Calculated properties

Compound; Symmetry; Case; Theory; Result; observed
InNbCl6 (indium niobium chloride); C2/m, No. 12; -; r2SCAN with spin–orbit coupling; "valence spin splitting 0.00 meV; valence spin splitting coefficient α 0.00 eV Å; conduction spin splitting 0.00 meV; conduction spin splitting coefficient α 0.00 eV Å"; -
MgO; F-43m; -; r²SCAN; volume 11.9 Å³ per atom; MgO (Fm-3m): volume = 9.33 Å³/atom (298 K, diffraction)
Hg4 Se3 Te1; Pmn21, No. 31; -; r2SCAN+rVV10; theoretical band gap with spin-orbit coupling 0.05 eV; -
TiVZn6; Fm-3m; -; r²SCAN; "density 7.13 g/cm³; energy above competing phases 8 meV/atom; cohesive energy 2.43 eV/atom; states at Fermi level 0.43 per eV per atom"; -
Ag3Ga2Al6; R-3m; -; r²SCAN; volume 16.4 Å³ per atom; -
EuLu2Se4; Pnma; -; r2SCAN+rVV10; "field gradient Vzz (Eu) 1.46 ×10²¹ V/m²; field gradient's asymmetry (Eu) 0.75; quadrupole coupling size (Eu) 31.8 MHz; highest NQR line (Eu) 8.76 MHz"; -
TlMnSnCl5 (thallium manganese tin chloride); C2/c, No. 15; -; HSE; sizes of the largest moments within atomic spheres (Mn) 4.35 μB; -
Ba1 S3 Te1; Pnma, No. 62; Sb incorporated on the Te sublattice (Sb_{Te}), under the most favorable growth conditions for the defect; r2SCAN+rVV10 with HSE06 band edges; "formation energy with Fermi level at valence band top (charge +1) -0.04 eV; formation energy with Fermi level at valence band top (charge 0) 0.69 eV; formation energy with Fermi level at valence band top (charge -1) 1.68 eV"; -